We ran DFT (r2SCAN) on CoAsS (space group #29) (at 600 kelvin) and found that its lattice thermal conductivity is 13 W/mK, its κ_L (isotopically pure) is 13 W/mK, its lattice thermal conductivity at a crystallite size of 100 nm is 9.2 W/mK, its lattice thermal diffusivity is 4.8 mm²/s, its isochoric volumetric heat capacity is 2.78 MJ/(m³ K) and its anharmonic phonon linewidth as a percentage of phonon frequency (weighted by heat capacity) is 0.57.

We ran DFT (r2SCAN) on Zn2Au2Pd3 (space group #166) and found that its average Bader charge of Pd is -0.24 e, its average Bader charge of Au is -0.21 e and its average Bader charge of Zn is 0.57 e.

In experiments on FeCrP (Pnma), the volume is 11.55 Å³/atom (diffraction). When FeCrP (space group #11) is calculated with DFT (r2SCAN), the mean atomic volume is 12 Å³/atom.

We ran r2SCAN+rVV10 on AuSbSe (space group #15) (remark: without LO-TO splitting) and found that its ω_max(Γ) is 200 cm^-1.

When a dilute Ge impurity in Co15GeB16 (space group #8) is calculated with DFT (r2SCAN) (remark: with the Ge on B), the dopant heat of solution ΔH_sol is 2.75 eV, the dissolution energy per dopant atom at saturation is 2.96 eV, the dopant relaxation volume is 10.2 Å^3 and the solute-vacancy binding energy is 1.28 eV.

When R-3m YOF(0001) on Fm-3m Pd(100) is calculated with r2SCAN+rVV10 (remark: this method missed its lab check), the out-of-plane electronic dielectric constant of the film is 3.11.

When Mn on Y's site in Y3ONS2 (space group C2/m) (site 4i at 0.39 0 0.06) is calculated with hybrid DFT (HSE06), the trap level E_t − E_v (2+/+) is 0.31 eV, the trap depth E_c − E_t (2+/+) is 2.93 eV, the trap level E_t − E_v (+/0) is 0.62 eV, the trap depth E_c − E_t (+/0) is 2.62 eV, the trap level E_t − E_v (0/-) is 1.46 eV and the trap depth E_c − E_t (0/-) is 1.77 eV.

We ran SevenNet-l3i5 (machine-learned potential) on Ni2RuCo7 (space group #156) and found that its formation energy per atom is 0.0 eV atom⁻¹.

When Sc2Hf4Sn3N3 (space group C2/c) is calculated with DFT (r2SCAN), the Sc 3d projected DOS at the Fermi level (states/eV per Sc atom) is 0.46, the Hf 5d projected DOS at the Fermi level (states/eV per Hf atom) is 0.52, the Sn 5s projected DOS at the Fermi level (states/eV per Sn atom) is 0.032, the Sn 5p projected DOS at the Fermi level (states/eV per Sn atom) is 0.22 and the N 2p projected DOS at the Fermi level (states/eV per N atom) is 0.064.

When RuLi2NaF6 (space group #146) is calculated with DFT (r2SCAN), the formation energy per atom is -2.6 eV atom⁻¹.

When AgCrSnSe4 (space group Imma) is calculated with DFT (r2SCAN), the d_NN(Cr–Se) is 2.57 Å, the d_NN(Ag–Se) is 2.58 Å and the d_NN(Sn–Se) is 2.70 Å.

When Li2Rb3I5 (space group #71) is calculated with DFT (PBEsol), the formation energy per atom is -1.5 eV atom⁻¹.